Calculated properties

In the lab, TmTe (Fm-3m) shows a volume of 27.57 Å³/atom (diffraction). With LDA+U, we obtain for rock-salt TmTe in #225 (4f electrons treated as valence) a cell volume per atom of 29.6 Å3/atom.